Simulation summary

anti-litharge CuI by r²SCAN+rVV10 => heat of formation -0.2 eV per atom; vs expt.: CuI (F-43m): formation enthalpy = -16.4 kcal/mol (298 K)
MnAgGa (P6<sub>3</sub>/mmc, hexagonal), at the lattice parameters of MnCuGa by PBEsol+DMFT => highest long-lived on-site d-electron moment in the paramagnetic (PM) phase 2.902 Bohr magnetons, instantaneous d-shell moment (maximum over sites) 3.199 Bohr magnetons
P6/mmm YSi<sub>2</sub>(10-10)/Cmcm Sr<sub>3</sub>Sn<sub>2</sub>O<sub>7</sub>(100) by r²SCAN+rVV10 with HSE06 band edges (remark: this method failed a lab check: a barrier's change between two metals on one substrate) => n-type barrier height -0.113 eV, p-type barrier height 4.24 eV
Ca<sub>4</sub>RhBi (C2/c, monoclinic) by r2SCAN => net spin moment with SOC 0.22 μB per formula unit
K<sub>5</sub>H<sub>4</sub>F (C2/m, monoclinic) by HSE06 => computed minimum direct band gap 4.891 eV
InGa<sub>4</sub>Al<sub>3</sub>Sb<sub>8</sub> (R3m, rhombohedral) by PET-OMat-S (machine-learned potential) => heat of formation -0.1 eV per atom
NbRuIrZn (F-43m) by r2SCAN => CIE 1976 lightness 79, a* 4, yellowness (b*) -3, C* value in CIELAB color space 5
VCr<sub>3</sub> (Immm, orthorhombic) by PBEsol => lowest Γ-point phonon frequency excluding acoustic modes (imaginary reported as negative) 231.4 cm⁻¹
BaAgAu10 (Pmmm) by r2SCAN => shortest Au–Au distance 2.75 Å, shortest Ag–Au bond length 2.88 Å, shortest Ba–Au bond length 3.38 Å
C<sub>6</sub>H<sub>18</sub>Cl<sub>4</sub>P<sub>2</sub>W (P2<sub>1</sub>/c, monoclinic) by r²SCAN+rVV10 => 5d-projected electron count per W site in the occupied bands 4.5, 2p-projected electron count per C site in the occupied bands 3.6, centroid of the occupied C 2p PDOS (E<sub>VBM</sub> = 0) -5.36 eV, 3p-projected electron count per P site in the occupied bands 2.9, 1s-projected electron count per H site in the occupied bands 0.6, centroid of the occupied H 1s PDOS (E<sub>VBM</sub> = 0) -5.51 eV
Sr<sub>3</sub>In<sub>4</sub>Pb (Cmcm, orthorhombic), electrons as charge carriers by r²SCAN + SOC (remark: The undoped crystal's own electrons and holes change the coefficient by 10 μV/K or more up to 10²¹ per cm³ at 300 K, up to 10²¹ at 600 K and up to 10²¹ at 900 K, and the second set's often at heavier doping and lower temperature too. Those values, of which some even have their sign reversed, hang on the overlap, and on giving electrons and holes the same relaxation time. r2SCAN can close a real gap. HSE06 gives these bands no gap) => Seebeck coefficient at 300 K and a carrier concentration of 1e+18 cm⁻³ 2 μV/K, Seebeck coefficient at 300 K and a carrier concentration of 1e+19 cm⁻³ 2 μV/K, Seebeck coefficient at 300 K and a carrier concentration of 1e+20 cm⁻³ 0 μV/K, Seebeck coefficient at 300 K and a carrier concentration of 1e+21 cm⁻³ -12 μV/K
Mg<sub>2</sub>BeSi<sub>3</sub>N<sub>6</sub> (Cc, monoclinic) by r2SCAN => shear modulus 132 GPa, tensile modulus 327 GPa
Tl<sub>5</sub>YBr<sub>8</sub> (P1, triclinic) by r²SCAN+rVV10 => average volume per atom 32 Å^3/atom
Pa2VF11 (C2/c) by r2SCAN => average net Bader charge per Pa atom 3.10 e, average net Bader charge per V atom 1.84 e, average net Bader charge per F atom -0.73 e
NbRu3 (Pmm2) by optB88-vdW => average volume per atom 15 Å^3/atom
MgCrZn<sub>4</sub> (F-43m, cubic) by r2SCAN => plasma frequency 4.46 eV, rms band velocity at the Fermi level 7.79 ×10⁵ m/s, product of resistivity and mean free path 21.2 ×10⁻¹⁶ Ω m², transport spin polarization P<sub>t</sub> -87 %
P6<sub>3</sub>/mmc Mg(0001)/Pmc2<sub>1</sub> InGaN<sub>2</sub>(010) [wurtzite (10-10)], fit 3 by r²SCAN+rVV10 with HSE06 band edges (remark: this method failed a lab check: a barrier's change between two metals on one substrate) => n-type barrier height 0.00650 eV, p-type barrier height 1.59 eV
Ca3Pd2Ag4 (C2/m) by r2SCAN => ⟨V<sub>Bader</sub>⟩(Ca) 14.8 Å3, ⟨V<sub>Bader</sub>⟩(Pd) 26.9 Å3, ⟨V<sub>Bader</sub>⟩(Ag) 25.2 Å3
Bi<sub>2</sub>ScO<sub>4</sub>F (P4/mmm, tetragonal) by r²SCAN shifted to the HSE06 gap => index of refraction at 589 nm for light polarized perpendicular to the c-axis 2.26, n (E ∥ c, λ = 589 nm) 2.35
AgGaSSe (I-42d), random alloy by HSE06 => computed band gap 1.8 eV; vs expt.: AgGaSSe (alloy, I-42d): band gap = 2.33 eV (nanostructure, UV-vis absorption edge extrapolation)
Ca<sub>3</sub>Al<sub>11</sub> (Immm, orthorhombic) by r2SCAN => real part of the dielectric function at 633 nm -3.1, dielectric loss factor ε″ at 633 nm wavelength 30
Al<sub>4</sub>SnO<sub>7</sub> (Pmn2<sub>1</sub>, orthorhombic), substitutional N on the O site, at (0.22, 0.36, 0.17) on the 4b Wyckoff position by HSE06 (remark: further charges may be stable) => acceptor ionization energy (0/-1) 1.38 eV, E<sub>c</sub> − ε(0/-1) 3.29 eV
Na2CdSnSTe3 (Cm), on the lattice of Na2ZnSnSTe3 by PET-OMat-S (machine-learned potential) => lowest Γ-point phonon frequency excluding acoustic modes (imaginary reported as negative) 25.90 cm⁻¹
KNaAmTaO5 (P4/nmm) by r2SCAN => heat of formation -2.8 eV per atom
Ca3Si2N2 (P21/m) by r2SCAN => width of the hyperbolic region 1.02 eV, mean ε2 over 800–2500 nm (interband only, no Drude term) 1.7
MoIrCu<sub>2</sub>Al<sub>2</sub> (Fmm2, orthorhombic) by PET-OMat-S (machine-learned potential) (remark: without LO-TO splitting) => highest phonon wavenumber at q = 0 (without LO–TO splitting) 359 cm⁻¹
NaCl-type TmAs by r2SCAN => average volume per atom 23 Å^3/atom; vs expt.: volume = 23.28 Å³/atom (diffraction)
Na<sub>2</sub>(HPO<sub>3</sub>F)<sub>2</sub>·5H<sub>2</sub>O (C2/c, monoclinic) by r²SCAN+rVV10 => shear modulus 10.8 GPa, tensile modulus 28.2 GPa, Poisson ratio (ν) 0.30, density 1.94 g/cm3, bulk modulus −V(∂P/∂V) 21.1 GPa, universal elastic anisotropy index 0.96
Cr<sub>2</sub>AlC MAX phase (P6<sub>3</sub>/mmc, hexagonal) by vdW-DF2 => C33 308 GPa, C44 114 GPa, C66 117 GPa
MnNi<sub>5</sub>As (P4/mmm, tetragonal) by r2SCAN => normalized volume derivative of the magnetic moment, (V/M)(dM/dV) 1.43, bulk modulus −V(∂P/∂V) 172 GPa
Ti3GaB4 (Pmmm) by r2SCAN => reflectivity at 450 nm 44 %, reflectivity at 550 nm 51 %, reflectivity at 633 nm 53 %, reflectivity at 650 nm 54 %
Sn<sub>3</sub>Se<sub>2</sub>S<sub>2</sub> (C2/m, monoclinic) by r²SCAN+rVV10 and r²SCAN => frequency of the strongest IR mode 133 cm⁻¹, intensity of the strongest IR band 598 km/mol, total IR intensity 2497 km/mol, ω<sub>LO</sub>,max 281 cm⁻¹